| compound | symmetry | system | method | remark | result | experimental value |
|---|---|---|---|---|---|---|
| Sr2In2Si2PN5 | No. 1 | - | HLE17 | - | CBM effective mass 0.34 m₀ | - |
| IrSi3As2 | P1 | - | r2SCAN | - | upper limit of the phonon spectrum 519 1/cm; average phonon frequency ⟨ω⟩ 261 1/cm; TD derived from the average phonon frequency 501 K; width of the largest phonon bandgap 43 1/cm; zero-point energy 48.5 meV atom⁻¹; mass-specific isochoric heat capacity at 298 K 0.302 J g⁻¹ K⁻¹ | - |
| Sr2CoReO6 (strontium cobalt rhenium oxide) | No. 14 | - | r2SCAN+U | - | electron m* (∥ b) 1.9 m₀; me* at 8° from a 1.9 m₀; electron m* at 8° relative to the a–b plane normal 6.9 m₀ | - |
| CaPbF6 (calcium hexafluoroplumbate(IV)) | No. 225 | - | r2SCAN | - | cell volume per atom 20.0 Å³ per atom | - |
| intermetallic TiTa2Nb2 | No. 12 | - | r2SCAN | - | cell volume per atom 17.8 Å³ per atom | - |
| Ba2SrZr2O7 (barium strontium zirconium oxide) | No. 139 | - | r2SCAN | - | single-crystal elastic constant C11 268 GPa; single-crystal elastic constant C12 66.4 GPa; single-crystal elastic constant C13 71.1 GPa; single-crystal elastic constant C33 227 GPa; single-crystal elastic constant C44 53.4 GPa; single-crystal elastic constant C66 70.7 GPa | - |
| RbScO2 (rubidium scandium oxide) | No. 194 | at p = 6 GPa | BEEF-vdW | - | cell volume per atom 14.4 Å³ per atom | RbScO2 (P63/mmc) at ambient pressure: volume 14.63 Å³/atom (diffraction) |
| BaSr3Zr4O12 (barium strontium zirconium oxide) | No. 6 | (010) facet, outermost layer O, subsurface O and 2 Zr, from the bulk band edges | r2SCAN | - | conduction band minimum below the vacuum level 1.71 eV | - |
| intermetallic HfFePdAl | No. 216 | - | r2SCAN | - | unscreened plasma energy of the conduction electrons 3.38 eV; lowest plasmon excitation energy 16.16 eV; solar absorptance of an opaque sample 47 %; light transmittance τv of a 10 nm layer 29 %; absorptive part ε2 of the interband dielectric function averaged from 800 to 2500 nm 35 | - |
| KNiPO4 (potassium nickel phosphate) | No. 33 | - | r2SCAN+U | without LO-TO splitting | maximum zone-center phonon frequency (no LO-TO splitting) 1135 1/cm | - |
| CdGeAsP | No. 24 | free holes | r2SCAN with spin–orbit coupling | The undoped crystal's own electrons and holes change the coefficient by 10 μV/K or more up to 10¹⁸ per cm³ at 900 K, and the second set's often at heavier doping and lower temperature too. Those values hang on the gap, and on giving electrons and holes the same relaxation time. r2SCAN usually makes a gap too narrow. HSE06 gives these bands a gap of 1.07 eV | maximum S²σ/τ at room temperature 9.0 ×10¹⁰ W/(m K² s); maximum S²σ/τ at 600 K 31 ×10¹⁰ W/(m K² s); maximum S²σ/τ at 900 K 55 ×10¹⁰ W/(m K² s) | - |
| non-crystalline Sb13Te87 | - | - | r2SCAN+rVV10 | a learned potential made the glass | density ρ 5.82 g/cc | - |